Calculated properties

[r2SCAN] Na₅CuO₄ (space group P4/nmm): dNN(Cu–O) = 1.85 Å, dNN(Na–O) = 2.31 Å, shortest Na–Na distance = 2.35 Å
[SevenNet-0+D3(BJ) (machine-learned potential)] Sb₃S₃O₂ (space group I4/mmm), (001) biaxial strain, ε = -4.5%: atomic volume = 18.1 Å^3/atom
[r2SCAN+U] Mn3Pa2O8 (space group C2/m): maximum integrated spin magnetization within an atomic sphere = 4.24 μB
[PBEsol+DMFT] MoMn₃Pd₁₂ (space group P4/mmm), at 3 GPa: calculated bandgap energy = 0.00 eV
[r2SCAN] Fe3Al2Si3 (space group P-1): mean LO phonon frequency ωLO = 50 meV
[r2SCAN] Hf4ZnC2P (space group P-6m2): width of the hyperbolic frequency range = 0.03 eV, mean interband ε″ (800–2500 nm) = 27
[PET-OMAD-S (machine-learned potential)] Sc₃SiTe₂ (space group C2/m), germanium-on-silicon substitution, on 1 of 6 sublattice sites: substitutional energy = -0.35 eV
[OFR2] Mo₆SnSe₈ (space group R3̄), neutral selenium vacancy (3-fold site), calculated in a cell of 30 atoms: near-Fermi-level density of states (DOS, window half-width ≈ 0.4 eV) = 0.479 states/eV per atom
[r2SCAN] MgScGaS₄ (space group Pnma): ratio of bulk modulus to shear modulus = 1.94, longitudinal wave speed cL = 5.98 km/s, shear wave velocity = 3.31 km/s, mean sound velocity vm = 3.69 km/s, ΘD = 399 K, κL,min = 0.93 W/(m·K)
[r2SCAN+rVV10] A7 P (space group R-3m): elastic stiffness C11 = 204 GPa, elastic stiffness C12 = 64.6 GPa, elastic stiffness C13 = 23.0 GPa, elastic stiffness C33 = 73.2 GPa, elastic stiffness C44 = 103 GPa, elastic stiffness C14 = -37.9 GPa
[HSE06+D3] Sb₂Se₂Te (space group R3̄m), -2% uniaxial strain parallel to [0001]: atomic volume = 28.3 Å^3/atom; vs measured: unstrained Sb2Se2Te (R3m): volume = 28.79 Å³/atom (diffraction)
[HSE06] double perovskite Sr₂NdTaO₆, free holes (remark: The holes are so heavy that they may hop rather than move in bands, which the calculation assumes): Seebeck coefficient S at T = 900 K and doping concentration 1e+18 cm⁻³ = 877 uV/K, Seebeck coefficient S at T = 900 K and doping concentration 1e+19 cm⁻³ = 678 uV/K, Seebeck coefficient S at T = 900 K and doping concentration 1e+20 cm⁻³ = 480 uV/K, Seebeck coefficient S at T = 900 K and doping concentration 1e+21 cm⁻³ = 282 uV/K
[r2SCAN+rVV10] Rb2HfBr4F2 (space group C2/m): electron effective mass m* = 2.00 m_e
[r2SCAN] Y3PtAl3Si2 (space group P-62m): E_form = -0.94 eV/atom
[LDA] ordered BaSe₀.₂₅Te₀.₇₅ (space group Pmmm): atomic volume = 39.1 Å^3/atom
[r2SCAN] Sc₂Ni₂Sn (space group P4/mbm): Sc 3d electron count per atom (filled states) = 1.9, centroid of the occupied Sc 3d PDOS (EF = 0) = -2.15 eV, Ni 3d electron count per atom (filled states) = 8.9, centroid of the occupied Ni 3d PDOS (EF = 0) = -1.92 eV, Sn 5s electron count per atom (filled states) = 1.4, centroid of the occupied Sn 5s PDOS (EF = 0) = -8.04 eV
[r2SCAN] V₉S₈ (space group P1): elastic stiffness C44 = 27.6 GPa, elastic stiffness C55 = 62.3 GPa, elastic stiffness C66 = 44.3 GPa, elastic stiffness C14 = 1.2 GPa, elastic stiffness C15 = -2.8 GPa, elastic stiffness C16 = -1.3 GPa
[r2SCAN+rVV10] Cs₃In₂Cl₉ (space group R3̄c): DOS-weighted average of E − E_VBM over occupied Cl 3p states = -1.06 eV
[r2SCAN+rVV10] C16H4AgCl4N8 (space group I41/a): density of states at the Fermi energy = 0.14 per eV per atom
[v2-sregTM] Sr₂LaTaO₆ (space group C2/m): harmonic mean of the directional hole effective masses = 3.249 m_e
[r2SCAN+U] Ni2PtF8 (space group C2/m): ΘCW = -53 K
[r2SCAN+rVV10] Pnma NiSi(001) on C2/c CaAl4O7(110): shortest interfacial contact distance = 1.68 Å, interfacial dipole energy = 1.64 eV
[r2SCAN+rVV10] Rb₂SrPuBr₈ (space group P2/m): electron DOS mass mde = 17 m_e, NC (300 K) = 1.7e+21 cm^-3, energy offset of the next same-spin conduction band = 0.13 eV, mh* = 33 m_e, m*_DOS,h = 14 m_e, effective density of states at the valence band edge at 300 K = 1.4e+21 cm^-3
[r2SCAN shifted to the HSE06 gap with spin–orbit coupling] AuSbF₆ (space group Fm3̄m): direct-transition absorption coefficient α(589 nm) = 2.3 per μm, ideal solar conversion efficiency of a 0.5 micron thick PV cell without phonon-assisted absorption = 23.3 %